{"formula": "BaCO3", "sg": "R3m", "case": "ε = +4.5% along [0001], all other strain components zero", "xc": "r2SCAN meta-GGA", "remark": "doubtful", "hole effective mass (harmonic mean over directions) [mₑ]": 2.599}
{"formula": "In4Te2SeS", "sg": "Pm", "xc": "DFT-LDA", "remark": "doubtful: the gap is so narrow that the bands may be inverted", "hole effective mass (harmonic mean over directions) [mₑ]": 0.084}
{"formula": "wurtzite ZnO", "sg": "P6_3mc", "case": "+3.6% biaxial (0001) strain at constant perpendicular cell length", "xc": "GGA-PBEsol", "hole effective mass (harmonic mean over directions) [mₑ]": 0.345, "E_strained − E_unstrained [meV/atom]": 28.49, "avg. in-plane stress (+ = tension) [GPa]": 10.16, "observed": "unstrained ZnO (wurtzite, P63mc): hole mass 0.59 m_e"}
{"formula": "Ga2AlP2As", "sg": "I-4m2", "xc": "DFT-LDA", "hole effective mass (harmonic mean over directions) [mₑ]": 0.216, "Hill shear modulus [GPa]": 48.11, "VRH-averaged elastic modulus E [GPa]": 121.7, "elastic stiffness constant C11 [GPa]": 160.5, "elastic stiffness constant C12 [GPa]": 35.36}
{"formula": "chalcopyrite CuGaTe2", "xc": "PBEsol+D3(BJ)", "hole effective mass (harmonic mean over directions) [mₑ]": 0.117, "observed": "CuGaTe2 (I-42d): hole mass 0.65 m_e (powder, doped, 300 K, density-of-states mass from measured Seebeck and Hall data)"}
{"formula": "GaBP2", "sg": "P3m1", "xc": "SCAN", "hole effective mass (harmonic mean over directions) [mₑ]": 0.320}
{"formula": "rocksalt NaF", "case": "uniaxial strain ∥ [110]: -2%", "xc": "PBE+D3", "hole effective mass (harmonic mean over directions) [mₑ]": 2.369, "E_strained − E_unstrained [meV/atom]": 1.086, "σ_uniaxial (tensile > 0) [GPa]": -1.380}
{"formula": "cubic RbCdF3", "case": "applied [001]–[110] shear of +2.25%", "xc": "TPSS", "remark": "doubtful", "hole effective mass (harmonic mean over directions) [mₑ]": 1.038}
{"formula": "In2GaAl4P7", "sg": "Imm2", "case": "+0.5% isotropic strain within the (001) plane", "xc": "GGA-PBE", "hole effective mass (harmonic mean over directions) [mₑ]": 0.372, "E_strained − E_unstrained [meV/atom]": 0.374, "avg. in-plane stress (+ = tension) [GPa]": 0.563}
{"formula": "elpasolite Cs2NaYF6", "sg": "Fm-3m", "xc": "r2SCAN meta-GGA", "remark": "doubtful", "hole effective mass (harmonic mean over directions) [mₑ]": 6.386}
{"formula": "Pb2SnGeS4", "sg": "Pm", "xc": "DFT-LDA", "hole effective mass (harmonic mean over directions) [mₑ]": 0.612}
{"formula": "Na2BeO2", "sg": "I4/mmm", "xc": "GGA-PBE", "remark": "doubtful", "hole effective mass (harmonic mean over directions) [mₑ]": 2.191}
{"formula": "sphalerite ZnTe", "case": "-1% isotropic strain within the (110) plane", "xc": "GGA-PBEsol", "hole effective mass (harmonic mean over directions) [mₑ]": 0.188, "Hill shear modulus [GPa]": 24.22, "VRH-averaged elastic modulus E [GPa]": 63.32, "E_strained − E_unstrained [meV/atom]": 2.334, "Poisson's ratio (Hill)": 0.307, "observed": "unstrained ZnTe (F-43m): hole mass 0.68 m_e, shear modulus 23.4 GPa, Young's modulus 61.1 GPa, Poisson's ratio 0.31"}
{"formula": "InAl2P2As", "sg": "I-4m2", "xc": "GGA-PBEsol", "hole effective mass (harmonic mean over directions) [mₑ]": 0.240, "Hill shear modulus [GPa]": 38.72, "VRH-averaged elastic modulus E [GPa]": 99.11, "elastic stiffness constant C11 [GPa]": 135.3, "elastic stiffness constant C12 [GPa]": 33.10}
{"formula": "BiSbTe3", "case": "atomically thin sheet", "xc": "PBE+D3", "hole effective mass (harmonic mean over directions) [mₑ]": 0.525}
{"formula": "cubic SrF2", "xc": "GGA-PBE", "remark": "doubtful", "hole effective mass (harmonic mean over directions) [mₑ]": 2.285}
{"formula": "B1 NaI", "xc": "GGA-PBEsol", "hole effective mass (harmonic mean over directions) [mₑ]": 0.735, "Hill shear modulus [GPa]": 9.13, "VRH-averaged elastic modulus E [GPa]": 23.26, "elastic stiffness constant C11 [GPa]": 36.08, "elastic stiffness constant C12 [GPa]": 7.60, "observed": "shear modulus 8.4 GPa, Young's modulus 22 GPa, C11 30.07 GPa (cubic, single crystal, 300 K), C12 8.8 GPa (295 K)"}
{"formula": "zincblende AlP", "xc": "r2SCAN meta-GGA", "hole effective mass (harmonic mean over directions) [mₑ]": 0.359}
{"formula": "Rb4IBr3", "sg": "Pm-3m", "xc": "optB88-vdW", "hole effective mass (harmonic mean over directions) [mₑ]": 1.230, "Hill shear modulus [GPa]": 7.09, "VRH-averaged elastic modulus E [GPa]": 18.24, "Γ-point frequency of the computational cell's topmost phonon branch [cm-1]": 114.2, "ΔH_mix relative to RbI (Fm-3m) and RbBr (Fm-3m) [meV/atom]": 15.09, "Poisson's ratio (Hill)": 0.286}
{"formula": "cubic Na2S", "case": "under an applied pressure of 8 GPa", "xc": "GLLB-SC", "remark": "doubtful", "hole effective mass (harmonic mean over directions) [mₑ]": 1.296}
{"formula": "ScZnInO4", "sg": "R3m", "xc": "DFT-LDA", "hole effective mass (harmonic mean over directions) [mₑ]": 0.830}
{"formula": "HgZnSSe", "sg": "R3m", "xc": "GLLB-SC", "hole effective mass (harmonic mean over directions) [mₑ]": 0.188}
{"formula": "SnSiO4", "sg": "Cmmm", "xc": "r2SCAN meta-GGA", "hole effective mass (harmonic mean over directions) [mₑ]": 1.373}
{"formula": "PbZnS2", "sg": "P-4m2", "case": "on the lattice of CdZnS2", "xc": "RPBE", "hole effective mass (harmonic mean over directions) [mₑ]": 0.482}